Calculated properties

- LaYInGa in F-43m, (110)-oriented surface, thickness t = 5.3 Å: rMS-RPBEl DOS within ~0.2 eV of EF 1.072 states/eV per atom
- NbS2 in R-3m, sheet, 1 layer: r²SCAN+D3(BJ) DOS within ~0.2 eV of EF 0.620 states/eV per atom
- Sr2RhGa in R3m, (11-20)-oriented surface, thickness t = 10.7 Å: vdW-DF-cx DOS within ~0.2 eV of EF 0.685 states/eV per atom
- YScAs in P4/nmm, (100)-oriented surface, thickness t = 12.2 Å: DFT-r2SCAN DOS within ~0.2 eV of EF 0.968 states/eV per atom
- SrCo2PAs in I4mm, (100)-oriented surface, thickness t = 5.7 Å: DFT-r2SCAN DOS within ~0.2 eV of EF 0.534 states/eV per atom, degree of spin polarisation around EF -43.26 %, largest atomic spin magnetic moment 0.938 Bohr magnetons
- ScNbMnFe in P4_2/mmc, +1.5% equibiaxial strain in (001): PBEsol+SOC DOS within ~0.2 eV of EF 0.963 states/eV per atom, largest atomic spin magnetic moment 0.429 Bohr magnetons, largest single-atom μ_orb (magnitude) 0.018 Bohr magnetons
- D019 Fe3Ge in P63/mmc, +2.4% uniaxial strain along [0001], other dimensions held: DFT (LDA) DOS within ~0.2 eV of EF 0.935 states/eV per atom, degree of spin polarisation around EF -21.17 %, largest atomic spin magnetic moment 2.025 Bohr magnetons; vs observed: unstrained Fe3Ge (hexagonal kagome, Mn3Sn type, P63/mmc): ordered moment 2 μB (for Fe)
- SnPtS3Te in P3m1, -1.6% uniaxial strain along [11-20]: r²SCAN+rVV10 DOS within ~0.2 eV of EF 0.245 states/eV per atom, E_strain 1.783 meV/atom, uniaxial stress (tension positive) -1.527 GPa
- ScHfN in P-6m2: DFT-PBEsol DOS within ~0.2 eV of EF 0.373 states/eV per atom, arithmetic mean of the Voigt and Reuss shear moduli 81.61 GPa, VRH-averaged elastic modulus E 204.1 GPa, c11 318.5 GPa, c12 85.42 GPa, c13 48.49 GPa
- NiSn in P6_3/mmc: WC DOS within ~0.2 eV of EF 0.533 states/eV per atom, average Fermi velocity 6.840 10⁵ m/s
- Mn3Co5 in Pmm2, +4.5% biaxial strain in the (001) plane: OFR2 (remark: doubtful) DOS within ~0.2 eV of EF 1.256 states/eV per atom, degree of spin polarisation around EF 0.71 %, largest atomic spin magnetic moment 2.139 Bohr magnetons
- NbAg3 in P4/nmm, under uniaxial strain of -1.5% in the [001] direction: DFT-r2SCAN DOS within ~0.2 eV of EF 0.427 states/eV per atom, E_strain 1.421 meV/atom, uniaxial stress (tension positive) -1.608 GPa